According to DFT-r2SCAN, BaPd2Si2 in Cmcm has a C$_{11}$ of 169 GPa, a C$_{12}$ of 56.6 GPa, a C$_{13}$ of 15.5 GPa, a C$_{22}$ of 143 GPa, a C$_{23}$ of 37.1 GPa and a C$_{33}$ of 81.2 GPa. According to r2SCAN+rVV10 with HSE06 band edges, I4/mmm Sr2ZnN2(110) on I-42d CuGaSe2(101) has a valence band lineup (Sr$_2$ZnN$_2$ measured from CuGaSe$_2$) of -0.476 eV and a conduction band lineup (Sr$_2$ZnN$_2$ measured from CuGaSe$_2$) of -0.219 eV. At the r2SCAN+rVV10 level, monoclinic MnSnSe$_4$ in P2/m (remark: metallic, and in good metals electrons carry most of the heat) shows a B/G of 1.84, a longitudinal sound velocity v$_L$ of 3.19 km/s, a shear-wave speed c$_s$ of 1.79 km/s, an average sound speed v$_{avg}$ of 1.99 km/s, a Debye temperature T$_D$ of 206 K and a κ$_{ph}$,min of 0.45 W/(m K). According to DFT-r2SCAN, hexagonal Hf$_3$SiN$_2$ in P6$_3$/mmc has a bulk elastic modulus of 214 GPa. At the LAK level, monoclinic Sn$_2$Te$_5$ in C2/m shows a harmonic mean of the directional hole effective masses of 0.118 mₑ. At the HSE06 with spin–orbit coupling level, mobile electrons in trigonal RbAu$_3$Se$_2$ in P$\bar{3}$m1 shows a peak relaxation-time-normalized power factor at 300 K with S at least 100 μV K⁻¹ in absolute value of 4.1 ×10¹⁰ W/(m K² s) and a peak relaxation-time-normalized power factor at 600 K with S at least 100 μV K⁻¹ in absolute value of 20 ×10¹⁰ W/(m K² s). According to DFT-r2SCAN, the Ag-Cl pair ($\mathrm{Ag_{Zn}}$–$\mathrm{Cl_{O}}$) in wurtzite ZnO has a complex binding energy (positive if bound) for $\mathrm{Ag_{Zn}}^{0}$ + $\mathrm{Cl_{O}}^{+}$ ⇌ ($\mathrm{Ag_{Zn}}$–$\mathrm{Cl_{O}}$)$^{+}$ of 0.42 eV and a complex binding energy (positive if bound) for $\mathrm{Ag_{Zn}}^{-}$ + $\mathrm{Cl_{O}}^{+}$ ⇌ ($\mathrm{Ag_{Zn}}$–$\mathrm{Cl_{O}}$)$^{0}$ of 0.79 eV. At the SevenNet-l3i5 (machine-learned potential) level, cubic W$_3$Cr in Fm$\bar{3}$m (remark: without LO-TO splitting) shows a highest Γ-point phonon frequency of 147 cm⁻¹. At the DFT-r2SCAN level, Nd2AuP3 in Pnma shows a R at λ = 450 nm of 46 %, a R at λ = 550 nm of 45 %, a R at λ = 633 nm of 43 % and a R at λ = 650 nm of 44 %. According to DFT-PBEsol, the (110) surface of CsKPdH2 in I4mm (12.0 Å film) has a surface electron affinity (EA) of 1.7 eV. At the r2SCAN+SOC level, orthorhombic La$_2$BiTe in Cmme shows a volume of 36 Å³/atom. At the DFT-r2SCAN level, monoclinic Zr$_2$Mn in C2/m shows a volume of 21 Å³/atom. At the Boltzmann equation in PET-MAD, on a structure that the potential relaxed and DFT didn't level, cubic Li$_2$CuAs in F$\bar{4}$3m (temperature: 300) shows a ratio of coherences' conductivity κ$_C$ to total lattice thermal conductivity at 300 K (Boltzmann equation, machine-learned force field) of 9.34 %, a proportion of heat-carrying phonon scattering due to 4-phonon interactions at 300 K (Peierls-Boltzmann equation, machine-learning force field) of 14.6 %, a Λ at κ$_{cum}$/κ$_L$ = 0.5 (MLP-based phonon BTE, 300 K) of 7.8 nm, a lattice thermal conductivity along the a axis at 300 K from the Boltzmann transport equation with a machine learning interatomic potential of 2.80 W/(m K), a lattice thermal conductivity κ$_b$ at 300 K from BTE calculations with an ML potential of 2.80 W/(m K) and a κ$_L$ along c at 300 K (MLIP-BTE) of 2.80 W/(m K). At the DFT-HSE06 level, orthorhombic Sr$_2$HfS$_4$ in Pbam shows a theoretical electronic band gap of 2.4 eV. At the DFT-PBEsol level, tetragonal USbTe in P4/nmm shows a ΔE$_f$ of -0.5 eV atom⁻¹. According to DFT-r2SCAN, paramelaconite (Cu$_4$O$_3$) has a rigidity modulus of 23 GPa and a Young's modulus of elasticity of 66 GPa. In experiments on TlCl (Pm-3m), the volume is 29.68 Å³/atom (diffraction). At the r2SCAN+rVV10 level, orthorhombic TlCl in Pnma shows a volume of 30 Å³/atom. According to r2SCAN+rVV10 with HSE06 band edges, Zr on Sc's site in ScInTe3 in Cmc21 has a (0/+) donor level above the valence band of 0.89 eV and a (0/+) donor level below the conduction band of 0.27 eV. According to r2SCAN+U, triclinic Li$_3$Fe$_2$HP$_4$O$_{14}$ in P$\bar{1}$ has an electron DOS mass m$_{de}$ of 11 mₑ, an effective density of states in the conduction band at 300 K of 9.4e+20 per cm³, a gap to the next-higher conduction band in the same spin channel of 0.00 eV, a hole DOS effective mass of 25 mₑ, an effective density of states in the valence band at 300 K of 3.1e+21 per cm³ and a VB1–VB2 splitting in the spin channel of the VBM of 0.00 eV. At the DFT-HSE06 level, Be on In's site next to C on P's site in zinc-blende InP in F-43m shows a (2-/-) double acceptor level above the valence band of 0.43 eV and a (2-/-) double acceptor level below the conduction band of 0.93 eV. At the DFT-HSE06 level, interstitial Si in HP2-SiS2 in P21/c shows a (2+/4+) transition level above the valence band of 0.09 eV, a (2+/4+) transition level below the conduction band of 3.78 eV, a (0/2+) transition level above the valence band of 1.79 eV, a (0/2+) transition level below the conduction band of 2.07 eV, a (-/0) acceptor level above the valence band of 2.94 eV and a (-/0) acceptor level below the conduction band of 0.92 eV. At the r2SCAN+rVV10 level, C10H10CoN12O2 in P21/c shows a 2p orbital population per N atom (occupied states) of 3.3, a normalized first moment of the occupied N 2p projected density of states about the VBM of -4.78 eV, a 1s orbital population per H atom (occupied states) of 0.5 and a normalized first moment of the occupied H 1s projected density of states about the VBM of -7.02 eV. At the DFT-r2SCAN level, orthorhombic RbY$_2$CuS$_4$ in Cmcm (at 600 K) shows a 50% quantile of the κ$_L$-weighted phonon frequency distribution for a 100 nm grain size of 53 cm⁻¹ and a 90% quantile of the κ$_L$-weighted phonon frequency distribution for a 100 nm grain size of 125 cm⁻¹. According to DFT-r2SCAN, monoclinic Gd$_2$ZnO$_4$ in C2/m has a root-mean-square displacement of oxygen atoms along a at 298 K of 0.077 angstrom, an rms vibrational amplitude of O in the b direction at 298 K of 0.089 angstrom and a root-mean-square displacement of oxygen along the c axis at 298 K of 0.079 angstrom.